compound, symmetry, case, method, remark, result, expt.
IrPZr, Pnma, -, r²SCAN, -, theoretical density 11.32 g/cm^3; decomposition energy (negative if stable) -65 meV/atom; E_coh 6.66 eV atom⁻¹; N(E_F) 0.13 per eV per atom, -
AuCdCsSe2, Cmme, -, r²SCAN+rVV10, -, cell volume per atom 30 A^3/atom, -
AsILi3, P6_3/mmc, -, r²SCAN+rVV10, -, formation enthalpy -0.7 eV atom⁻¹, -
Ca2Be(BO3)2, C2, -, r²SCAN+rVV10, -, theoretical density 2.67 g/cm^3; decomposition energy (negative if stable) 78 meV/atom; E_coh 6.47 eV atom⁻¹, -
BaBiClO2, Cmcm, temperature: 300, "Boltzmann equation in PET-MAD, on a structure that the potential relaxed and DFT didn't", -, "MLIP-BTE fraction of phonon thermal conductivity arising from intermode tunneling at 300 K 4 %; relative weight of the four-phonon channel in the scattering of phonons that carry heat, from MLIP-based Boltzmann transport at 300 K 11 %; phonon mean-free-path at a normalised accumulated thermal conductivity of 0.5 at 300 K (Peierls–Boltzmann equation, ML interatomic potential) 17.9 nm", -
LiAlGe, F-43m, -, r²SCAN, -, calculated energy gap 0.3 eV, -
rubidium aluminum molybdate (RbAlMo2O8), P-3m1, -, PBEsol, -, cell volume per atom 17 A^3/atom, -
Br2F4NaSb, P4_2/m, -, r²SCAN, -, formation enthalpy -2.1 eV atom⁻¹, -
F6ScTl3, C2/m, nonmagnetic calculation, r²SCAN, -, formation enthalpy -2.8 eV atom⁻¹, -
RuSe2, Pa-3, -, r²SCAN+rVV10, -, cell volume per atom 18 A^3/atom, volume 17.42 Å³/atom (diffraction)
In2PdS4, I4/m, -, r²SCAN, -, theoretical density 4.67 g/cm^3; decomposition energy (negative if stable) 38 meV/atom; E_coh 3.60 eV atom⁻¹, -
Co6GeSiTa, P-6, AFM stacking of FM (0001) layers, revTPSS, -, calculated energy gap 0.0 eV, -
LiZnPS4, P-421m, -, r²SCAN+rVV10, -, net spin moment 0.0 μB/atom, -
H6MgV2, R-3m, -, PBE, -, formation enthalpy -0.2 eV atom⁻¹, -
AuBiLi2, Cmcm, -, r²SCAN, -, theoretical density 8.23 g/cm^3; decomposition energy (negative if stable) 33 meV/atom; E_coh 2.68 eV atom⁻¹; N(E_F) 0.04 per eV per atom, -
zinc-blende boron arsenide, -, +1% (001) biaxial strain, PBE, -, cell volume per atom 14 A^3/atom, unstrained BAs (F-43m): volume 13.63 Å³/atom (diffraction)
hafnia (HfO2), P4_2/nmc, -, PBE, -, mean clamped-ion dielectric constant 5.024, HfO2 (phase not stated): electronic permittivity 4 (refractive index squared)
MoNaO6Si2, P-1, -, r²SCAN, -, net spin moment 0.0 μB/atom, -
FrI4LiMg, I222, compare: mixture, LDA against the same mixture, -, energy above the competing phase assemblage in the local-density approximation 44 meV/atom, -
rock-salt strontium sulfide, -, -, HSE06, -, calculated energy gap 3.5 eV, band gap 4.1 eV
B2S4Ti3Zr3, P-6m2, -, r²SCAN, -, bulk modulus B 149 GPa, -
CdPbS2, P-4m2, at the lattice parameters of CdHgS2, PBEsol, -, ⟨d_NN⟩ 2.480 Å; average distance from the Pb site to its 4 nearest neighbors 2.673 Å, -
S3SnTl2, C2/m, -, r²SCAN+rVV10, -, theoretical density 6.36 g/cm^3; decomposition energy (negative if stable) 18 meV/atom; E_coh 3.40 eV atom⁻¹, density 6.34 g/cm³ (monoclinic)
Li3SrAlTe4, P-43m, -, "r²SCAN with independent particles and HSE06's gap, where absorption reaches 1 per μm", 0.39 eV above the gap, photon energy at α = 1 × 10⁴ cm⁻¹ 3.16 eV, -